Simulation summary

Compound & Space group & System & Functional & Remark & Result & experiment \\
\hline
P63/mmc InSe(0001) on R-3m RbErO2(0001) & - & - & r2SCAN+rVV10 & - & interfacial work of separation 0.29 J/m2; shortest interfacial contact distance 3.63 Å; interfacial dipole energy 2.64 eV & - \\
Fe1 Ni2 S4 & Imma, No. 74 & - & r2SCAN & - & Drude plasma energy ħΩ_p 2.44 eV; rms Fermi velocity ⟨v_F²⟩^(1/2) 3.07 ×10⁵ m/s; interconnect figure of merit ρλ 27.1 ×10⁻¹⁶ Ω m²; smallest principal plasma frequency 2.33 eV; largest principal plasma frequency 2.53 eV; ρ_0λ along the best axis 25.5 ×10⁻¹⁶ Ω m² & - \\
LuMgNO & P4/mmm & - & r2SCAN50 & - & theoretical smallest direct gap 5.028 eV & - \\
Ag4 Se5 Sn1 & I4/m, No. 87 & - & optB86b-vdW & - & net magnetic moment μ 0.00 μB/atom & - \\
BePuO4(OH) & C2/c & - & r2SCAN & - & electron band mass 8.00 m₀ & - \\
Pt1 Se1 Sn1 & Pca2₁, No. 29 & P atom occupying a Se lattice site & r2SCAN with HSE06 band edges & - & (0/-) defect level above the top of the valence band 0.01 eV; (0/-) defect level below the bottom of the conduction band 0.64 eV & - \\
Rh4 Sb1 Sn3 Sr2 & P4̄m2, No. 115 & - & r2SCAN & - & Sb 5s orbital occupancy per atom 1.6; antimony 5s band centre (filled states only, Fermi level at zero) -10.06 eV; Sb 5p orbital occupancy per atom 3.5; antimony 5p band centre (filled states only, Fermi level at zero) -3.64 eV & - \\
I4/mmm TiAl3(001) on Fm-3m Ag(100) & - & - & r2SCAN+rVV10 & - & interfacial work of separation 2.62 J/m2; shortest interfacial contact distance 2.63 Å; Φ(TiAl₃) − Φ(Ag) -0.01 eV & - \\
Hg1 S2 Zn1 & P4̄m2, No. 115 & - & r2SCAN + spin-orbit coupling & The undoped crystal's own electrons and holes change the coefficient by 10 μV/K or more up to 10¹⁸ per cm³ at 900 K, and the second set's often at heavier doping and lower temperature too. Those values hang on the gap, and on giving electrons and holes the same relaxation time. r2SCAN usually makes a gap too narrow. HSE06 gives these bands a gap of 1.54 eV & ratio of a-axis electrical conductivity to relaxation time at 600 K without doping 0.00075 ×10¹⁸ per Ω m s; ratio of a-axis electrical conductivity to relaxation time at 900 K without doping 0.025 ×10¹⁸ per Ω m s; undoped conductivity σ along lattice vector c divided by scattering time τ at 600 K 0.00064 ×10¹⁸ per Ω m s; undoped conductivity σ along lattice vector c divided by scattering time τ at 900 K 0.022 ×10¹⁸ per Ω m s & - \\
Mn2P2S7 & C2 & - & r2SCAN & - & phonon free energy at 50 K 47 meV atom⁻¹; phonon free energy at 100 K 44 meV atom⁻¹; phonon free energy at 200 K 28 meV atom⁻¹; phonon free energy at 298 K 4 meV atom⁻¹; phonon free energy at 600 K -111 meV atom⁻¹; phonon free energy at 1000 K -321 meV atom⁻¹ & - \\
L-Mg₂NF(101) covered by trigonal Cs₂PtC₂(101̄0) & - & - & r2SCAN+rVV10 & - & interfacial work of separation 0.290 J/m2; shortest interfacial contact distance 2.89 Å; interfacial dipole energy -1.39 eV & - \\
Hf1 Mg6 O8 & Fm3̄m, No. 225 & - & HSE06+BSE & - & E_b^exc of the direct-exciton ground state 1.088 eV; lowest dipole-allowed exciton energy 5.257 eV; refractive index n at 589 nm with electron-hole interaction 1.829 & - \\
ThAu2P2 & P-3m1 & - & r2SCAN & - & effective mass of holes in the a–b plane 0.21 m₀; m_h* (∥ c) 0.95 m₀ & - \\
Al1 Cu1 P2 Se6 & R3, No. 146 & - & r2SCAN+rVV10 & - & u_rms of Se along c at 298 K 0.142 Å; root-mean-square displacement of selenium perpendicular to the c axis at 298 K 0.102 Å & - \\
Ca1 F6 Pt1 & R3̄, No. 148 & - & r2SCAN & - & electric field gradient (EFG) V_zz at calcium nuclei -0.80 ×10²¹ V/m²; Ca-site field-gradient asymmetry parameter 0.00; absolute value of the nuclear quadrupole coupling constant of calcium 0.789 MHz; highest Ca NQR frequency 0.169 MHz; electric field gradient (EFG) V_zz at fluorine nuclei 21.4 ×10²¹ V/m²; F-site field-gradient asymmetry parameter 0.06 & - \\
YPdAs2 & I4/mmm & - & r2SCAN & - & C_abs/V of a small sphere in water (400–700 nm) 19 μm²/μm³; C_abs/V of a small sphere in water (700–1350 nm) 5.7 μm²/μm³ & - \\
Ca4 Sr1 Te5 & I4/mmm, No. 139 & at 600 K & r2SCAN+rVV10 & - & median mean free path of heat carriers 23 nm; median group velocity of heat-carrying phonons 1.9 km/s; median τ_ph (heat carriers) 12 ps & - \\
Cs2 Se1 Si1 Te2 & C2/m, No. 12 & - & r2SCAN+rVV10 & - & electron density-of-states effective mass 1.4 m₀; conduction-band effective DOS at 300 K 4e+19 cm⁻³; CB1–CB2 separation 0.46 eV; hole effective mass 1.8 m₀; hole density-of-states effective mass 3.9 m₀; N_v at 300 K 1.9e+20 cm⁻³ & - \\
Ba2 In2 O5 & C2/c, No. 15 & Zn atom occupying an In lattice site, 1 in 8 & HSE06 & - & substitutional energy 1.82 eV & - \\
Fe1 Mn1 Te4 & C2/m, No. 12 & - & r2SCAN+rVV10 & - & Mn 3d orbital occupancy per atom 5.5; manganese 3d band centre (filled states only, Fermi level at zero) -3.39 eV; Fe 3d orbital occupancy per atom 6.6; iron 3d band centre (filled states only, Fermi level at zero) -3.05 eV; Te 5s orbital occupancy per atom 1.9; tellurium 5s band centre (filled states only, Fermi level at zero) -11.46 eV & - \\
Ag(111)/Mg-ended KMgF₃(001) interface & - & - & r2SCAN+rVV10 & this method failed a lab check: a work of adhesion's change between two substrates & interfacial work of separation 0.45 J/m2; work of adhesion W_ad (at most 2γ_metal) 0.45 J/m2; Young contact angle θ_Y 129 ° & - \\
Ge2 Mo1 & P6₂22, No. 180 & - & vdW-DF3-opt1 & - & atomic volume 15.0 Å^3/atom & Ge2 Mo1 (Pnma): volume 15.65 Å³/atom (diffraction) \\
Al2 La4 O9 & P2₁/c, No. 14 & - & r2SCAN & - & energy above hull (E_hull) 15 meV atom⁻¹; E_coh per atom 6.86 eV atom⁻¹; density 5.31 g/cc & - \\
Ba1 S2 & Immm, No. 71 & - & r2SCAN+rVV10 shifted to the HSE06 gap & - & refractive index for 589 nm light polarised parallel to the a-axis 2.42; refractive index at 589 nm for light polarized along b 2.08; index of refraction along c at a wavelength of 589 nm 2.07 & - \\
Cr1 Ga1 Mg1 O4 & P4₁22, No. 91 & - & r2SCAN+U & - & electron band mass 2.90 m₀ & - \\
C16H14N2O10 & P-1 & - & r2SCAN+rVV10 & - & electric field gradient (EFG) V_zz at nitrogen nuclei -11.0 ×10²¹ V/m²; N-site field-gradient asymmetry parameter 0.37; absolute value of the nuclear quadrupole coupling constant of nitrogen 5.43 MHz; highest N NQR frequency 4.58 MHz & - \\
Mg3ZnO4 & P4/mmm & - & r2SCAN & - & Zn 3d orbital occupancy per atom 9.9; centre of gravity of the occupied Zn 3d states with respect to the top of the valence band -4.86 eV; O 2p orbital occupancy per atom 5.5; centre of gravity of the occupied O 2p states with respect to the top of the valence band -2.83 eV & - \\
B1 Rh3 Sb1 & P1̄, No. 2 & - & r2SCAN & - & electric field gradient (EFG) V_zz at boron nuclei 0.49 ×10²¹ V/m²; B-site field-gradient asymmetry parameter 0.33; absolute value of the nuclear quadrupole coupling constant of boron 0.481 MHz; highest B NQR frequency 0.245 MHz; electric field gradient (EFG) V_zz at antimony nuclei -13.6 ×10²¹ V/m²; Sb-site field-gradient asymmetry parameter 0.20 & - \\
S & P3₂21, No. 154 & +4.5% biaxial strain in the (11-20) plane, other dimensions held & LDA & doubtful & electron band mass 0.61 m₀ & - \\
Ba4InTaO8 & Cmmm & - & r2SCAN + spin-orbit coupling & - & spin-orbit-induced spin splitting in the valence band 0.00 meV; valence-band spin-splitting strength α_v 0.00 eV Å; conduction band spin-splitting energy 0.00 meV; conduction band spin splitting parameter α_c 0.00 eV Å & - \\
MnRh2O4 & Fd-3m & - & r2SCAN+U & - & energy above hull (E_hull) 0.0 meV atom⁻¹; density 6.70 g/cc & - \\
Sn2 Zr3 & P4/mbm, No. 127 & - & r2SCAN & - & electronic density of states N(E_F) with SO coupling 0.79 per eV per atom & - \\